Simulation summary

| crystal | symmetry | system | method | remark | result | measured |
|---|---|---|---|---|---|---|
| FeRu2(CO)6Cl6·3H2O | P-1 | - | r²SCAN+U+rVV10 | - | average volume per atom 15.5 Å3/atom | volume 16.04 Å³/atom (120 K, diffraction) |
| Ca2MgSn8 | P4/mmm | - | r2SCAN | - | Im ε_inter at ħω = 0.5 eV 139; Im ε_inter at ħω = 0.75 eV 78; Im ε_inter at ħω = 1 eV 54; Im ε_inter at ħω = 1.25 eV 43; Im ε_inter at ħω = 1.5 eV 36; Im ε_inter at ħω = 2 eV 20 | - |
| FePtO2 | R-3m | - | r²SCAN+U | - | theoretical energy band gap 0.00 eV | - |
| MnRhSb | F-43m | (110) face, slab thickness = 6.4 Å | HSE06 | - | theoretical energy band gap 0.00 eV | - |
| CoNi2Pd | P4/mmm | - | r2SCAN | - | L* (CIELAB colour) 87; a* coordinate in CIELAB color space 3; color parameter b* 4; metric chroma C*_ab 5 | - |
| UO3 (uranic oxide) | Pm-3m | Sb_U | r²SCAN with HSE06 band edges | The perfect crystal gains by a distortion that a defect or a carrier set off in another calculation, so it is probably unstable at 0 K, and these numbers are for the undistorted form | unpaired-electron count n_unp at a net charge of 0 1; unpaired-electron count n_unp at a net charge of -1 0.00 | - |
| BaYCuS2Te | Cmcm | at the lattice parameters of BaLaCuS2Te | HSE06 | - | theoretical direct band gap 1.513 eV | - |
| BiCrO3 (bismuth chromite) | R3m | - | r²SCAN+U | - | E above hull 44 meV/atom; ρ 8.33 g/cc; E_form (SOC) -1.743 eV/atom | BiCrO3 (perovskite, C2/c): density 8.715 g/cm³ (from unit-cell volume) |
| InSb2S4I | C2/m | - | r²SCAN+rVV10 | - | density of states effective mass of holes 2.2 m0; 300 K effective density of valence-band states N_V 8.3e+19 cm⁻³; splitting of the top two valence bands 0.14 eV | - |
| KRbZnSnTe4 | I222 | - | mBEEF | - | average volume per atom 36.7 Å3/atom | - |
| MgAu4Zn3 | R3 | - | r2SCAN | - | majority-minus-minority spin polarisation of the current 0.00 %; minimum directional plasma frequency 6.30 eV; free-carrier plasma frequency along the direction where it is highest 6.30 eV; bulk resistivity times mean free path, ρ_0λ 12.7 10⁻¹⁶ Ω m²; ρ × λ (best axis) 12.6 10⁻¹⁶ Ω m²; ρλ along the worst axis 12.9 10⁻¹⁶ Ω m² | - |
| CaAl2C2 | P-3m1 | -1.2% biaxial strain in the (0001) plane | LDA | - | theoretical direct band gap 1.810 eV | - |
| Ni6SnS2 | I4mm | - | r2SCAN | - | total spin magnetization with SOC 0.38 μB per formula unit | - |
| Ba5C2F2 | R-3m | - | r2SCAN | - | ρ 3.75 g/cc; atomisation energy per atom 4.33 eV/atom; DOS at the Fermi level 0.93 per eV per atom | - |
| TbFeSi | P4/nmm | - | r2SCAN | - | Im ε_inter at ħω = 0.5 eV 67; Im ε_inter at ħω = 0.75 eV 38; Im ε_inter at ħω = 1 eV 26; Im ε_inter at ħω = 1.25 eV 23; Im ε_inter at ħω = 1.5 eV 19; Im ε_inter at ħω = 2 eV 15 | - |
| IrGa2 | Cmcm | - | r2SCAN | - | compression modulus 180 GPa | - |
| Lu3TlC | Pm-3m | - | r2SCAN | - | shear modulus 82.0 GPa; E-modulus 191 GPa; Poisson ratio 0.16; ρ 11.5 g/cc; bulk modulus 94.0 GPa; universal anisotropic index 0.03 | - |
| AuAl2 on an AlGaAs2 (001) substrate | - | - | r²SCAN with HSE06 band edges | this method failed a lab check: a barrier's change between two contacts on one III–V crystal; this method failed a lab check: a barrier's change between two nitrides or other such compounds on Si or Ge | E_c − E_F at the interface 1.13 eV; E_F − E_v at the interface 0.609 eV | - |
| W3Ta2NbAl2 | Pm | - | PET-OMat-S (machine-learned potential) | - | average volume per atom 16.6 Å3/atom | - |
| BaScPd2Ga2 | P-3m1 | - | r2SCAN | - | spectral extent of optical hyperbolicity 0.07 eV; mean interband ε″ (800–2500 nm) 27 | - |
| Dy2OS2 | P21/c | N_O, under the most favorable growth conditions for the defect | r²SCAN with HSE06 band edges | - | midgap formation energy 0.68 eV | - |
| Ti3Cu2Zn | P4/mmm | - | r2SCAN | - | net magnetization 0.00 Bohr magnetons per atom | - |
| ordered Cd0.5Zn0.5S0.5Se0.5 | R3m | Li_Cd (site 2 of 4), sublattice concentration 1/12 | HSE06 | doubtful: the cell isn't fully relaxed | theoretical widest DOS gap near the Fermi level E_F 1.659 eV; theoretical gap between the highest occupied and lowest unoccupied levels 0.000 eV | Cd0.5Zn0.5S0.5Se0.5 (wurtzite, P63mc): band gap 2.45 eV (film, 300 K, optical transmission) |
| Ba4MgTe5 | I4/mmm | - | PBEsol | - | compression modulus 33 GPa | - |
| parahopeite (Zn3(PO4)2·4H2O) | - | - | r²SCAN shifted to the HSE06 gap | - | photon energy at which the direct absorption coefficient reaches 1 μm⁻¹ 6.82 eV; theoretical blueshift of the absorption onset from the bandgap 0.82 eV; photon energy at which the direct absorption coefficient reaches 10 μm⁻¹ 7.57 eV; coefficient of direct absorption for 589 nm light 0.00 per μm; η_max of an ideal 0.5 μm thick solar cell (direct transitions only) 0.0 % | - |
| PbAs | C2/m | - | rev-vdW-DF2 | - | average volume per atom 30.4 Å3/atom | - |
| La3Y2In3 | Immm | - | r2SCAN | - | interstitial electron count per f.u. 0.26 | - |
| Mn3Co4Ga | I4/mmm | - | r2SCAN | - | Im ε_inter at ħω = 3 eV 27; Im ε_inter at ħω = 5 eV 6.7 | - |
| Cu2Mg2(PO4)2(OH)2·5H2O | C2/c | - | r²SCAN+rVV10 shifted to the HSE06 gap | - | photon energy at which the direct absorption coefficient reaches 1 μm⁻¹ 4.36 eV; theoretical blueshift of the absorption onset from the bandgap 0.00 eV; photon energy at which the direct absorption coefficient reaches 10 μm⁻¹ 4.58 eV; coefficient of direct absorption for 589 nm light 0.00 per μm; η_max of an ideal 0.5 μm thick solar cell (direct transitions only) 0.0 % | - |
| CeMnPuO6 | P42nm | - | r²SCAN+U | - | theoretical smallest valence-to-conduction band separation at the same k-point 0.68 eV; theoretical band gap in the presence of spin-orbit coupling 0.70 eV | - |
| PdTaF6 | I4/mmm | - | r2SCAN | - | E above hull 103 meV/atom; atomisation energy per atom 4.93 eV/atom; ρ 4.14 g/cc; E_form (SOC) -2.760 eV/atom | - |
| La2Ni4AgSn3 | P-4m2 | - | r2SCAN | - | theoretical band gap in the presence of spin-orbit coupling 0.00 eV | - |